{"formula": "Hf₂N₂S", "sg": "P-3m1", "xc": "GGA-PBEsol", "softest optical mode frequency at q = 0 (negative if unstable) [1/cm]": 120.4, "κ_L,c(300 K) [W m-1 K-1]": 8.290}
{"formula": "carbon (C)", "sg": "Fd-3m", "case": "-0.8% biaxial strain in the (001) plane", "xc": "GGA-PBEsol", "softest optical mode frequency at q = 0 (negative if unstable) [1/cm]": 1320, "orientation-averaged phonon thermal conductivity at 300 K [W m-1 K-1]": 2525, "phonon thermal conductivity perpendicular to the c-axis at 300 K [W m-1 K-1]": 2512, "κ_L,c(300 K) [W m-1 K-1]": 2551, "mean phonon thermal conductivity κ_ph at 300 K, excluding phonon-isotope scattering [W m-1 K-1]": 3462, "experiment": "unstrained C (Fd-3m): thermal conductivity = 2200 W/(m K) (300 K); unstrained C (diamond, Fd-3m): thermal conductivity = 2000 W/(m K) (type I), thermal conductivity = 2000 W/(m K) (293 K)"}
{"formula": "half-Heusler titanium cobalt antimonide", "case": "+1.2% biaxial strain in the (001) plane", "xc": "GGA-PBEsol", "softest optical mode frequency at q = 0 (negative if unstable) [1/cm]": 226.1, "orientation-averaged phonon thermal conductivity at 300 K [W m-1 K-1]": 21.97, "phonon thermal conductivity perpendicular to the c-axis at 300 K [W m-1 K-1]": 21.57, "κ_L,c(300 K) [W m-1 K-1]": 22.77, "mean phonon thermal conductivity κ_ph at 300 K, excluding phonon-isotope scattering [W m-1 K-1]": 22.51, "experiment": "unstrained TiCoSb (F-43m): thermal conductivity = 19 W/(m K) (polycrystal, 295 K), thermal conductivity = 25 W/(m K) (300 K); unstrained TiCoSb (half-Heusler, F-43m): thermal conductivity = 24 W/(m K) (298 K)"}
{"formula": "aluminum nitride (AlN)", "xc": "PBE+D3", "softest optical mode frequency at q = 0 (negative if unstable) [1/cm]": 238.9, "average electronic part of the relative permittivity": 4.515, "n_∞ (orientational average)": 2.125, "signed birefringence (n_ε − n_ω)": 0.052, "experiment": "electronic permittivity = 4.6, refractive index = 2.2 (wurtzite, 300 K)"}
{"formula": "D022 TiAl3", "sg": "I4/mmm", "case": "+1.5% biaxial strain in the (001) plane, other dimensions held", "xc": "EAM (force field)", "remark": "doubtful: it relaxed to a cell whose proportions differ from the given one's by over 8%", "softest optical mode frequency at q = 0 (negative if unstable) [1/cm]": 217.3}
{"formula": "InAu₂Sb", "sg": "P-6m2", "xc": "r²SCAN", "softest optical mode frequency at q = 0 (negative if unstable) [1/cm]": 51.86, "ab-plane electron-phonon resistivity at 300 K [μΩ cm]": 14.41, "phonon resistivity ρ_ph parallel to c at T = 300 K [μΩ cm]": 21.45, "λ_e-ph": 0.531, "electronic mean free path at T = 300 K [nm]": 8.719}
{"formula": "ScGaN2", "sg": "P3m1", "xc": "GGA-PBEsol", "softest optical mode frequency at q = 0 (negative if unstable) [1/cm]": 145.8, "orientation-averaged phonon thermal conductivity at 300 K [W m-1 K-1]": 48.91, "phonon thermal conductivity perpendicular to the c-axis at 300 K [W m-1 K-1]": 53.98, "mean phonon thermal conductivity κ_ph at 300 K, excluding phonon-isotope scattering [W m-1 K-1]": 50.41}
{"formula": "Hf₂Zr₃VN₆", "sg": "C2", "xc": "MACE-MPA-0 (machine-learned potential)", "softest optical mode frequency at q = 0 (negative if unstable) [1/cm]": 53.53}
{"formula": "Ru₂GeSi", "sg": "Fm-3m", "xc": "GGA-PBEsol", "softest optical mode frequency at q = 0 (negative if unstable) [1/cm]": 192.1, "λ_e-ph": 0.163, "electronic mean free path at T = 300 K [nm]": 35.27}
{"formula": "smithsonite (zinc carbonate)", "case": "+1.6% biaxial strain in the (0001) plane, other dimensions held", "xc": "r²SCAN", "softest optical mode frequency at q = 0 (negative if unstable) [1/cm]": 145.3, "average electronic part of the relative permittivity": 3.232, "n_∞ (orientational average)": 1.798, "signed birefringence (n_ε − n_ω)": -0.235, "experiment": "unstrained ZnCO3 (R-3c): refractive index = 1.7; unstrained ZnCO3 (smithsonite, R-3c): size of the birefringence = 0.227 (at 589 nm)"}
{"formula": "NbMo", "sg": "P2₁/m", "xc": "PET-OMAD-S (machine-learned potential)", "softest optical mode frequency at q = 0 (negative if unstable) [1/cm]": 166.0}
{"formula": "ScAlAs₂", "sg": "P-4m2", "xc": "PET-MAD-S 1.6 (machine-learned potential)", "softest optical mode frequency at q = 0 (negative if unstable) [1/cm]": 72.47}
{"formula": "rock-salt scandium arsenide", "case": "+2.4% biaxial strain in the (001) plane", "xc": "GGA-PBEsol", "softest optical mode frequency at q = 0 (negative if unstable) [1/cm]": 214.0, "ab-plane electron-phonon resistivity at 300 K [μΩ cm]": 18.21, "phonon resistivity ρ_ph parallel to c at T = 300 K [μΩ cm]": 14.99, "λ_e-ph": 0.125, "electronic mean free path at T = 300 K [nm]": 24.95, "experiment": "unstrained ScAs (Fm-3m): resistivity = 219 μΩ cm (powder, 300 K, four-lead)"}
{"formula": "rutile MgF2", "sg": "P42/mnm", "xc": "PET-OMAD-S (machine-learned potential)", "softest optical mode frequency at q = 0 (negative if unstable) [1/cm]": -31.99}
{"formula": "InAlN₂", "sg": "R3m", "xc": "GGA-PBEsol", "softest optical mode frequency at q = 0 (negative if unstable) [1/cm]": 139.3, "orientation-averaged phonon thermal conductivity at 300 K [W m-1 K-1]": 79.82, "phonon thermal conductivity perpendicular to the c-axis at 300 K [W m-1 K-1]": 88.23, "κ_L,c(300 K) [W m-1 K-1]": 63.00, "mean phonon thermal conductivity κ_ph at 300 K, excluding phonon-isotope scattering [W m-1 K-1]": 80.66}
{"formula": "wurtzite AlP", "sg": "P63mc", "xc": "GGA-PBEsol", "softest optical mode frequency at q = 0 (negative if unstable) [1/cm]": 99.10, "orientation-averaged phonon thermal conductivity at 300 K [W m-1 K-1]": 75.72, "phonon thermal conductivity perpendicular to the c-axis at 300 K [W m-1 K-1]": 76.86, "κ_L,c(300 K) [W m-1 K-1]": 73.46, "mean phonon thermal conductivity κ_ph at 300 K, excluding phonon-isotope scattering [W m-1 K-1]": 75.72, "experiment": "AlP (F-43m): thermal conductivity = 90 W/(m K) (300 K); AlP (zincblende, F-43m): thermal conductivity = 0.9 W/(cm K)"}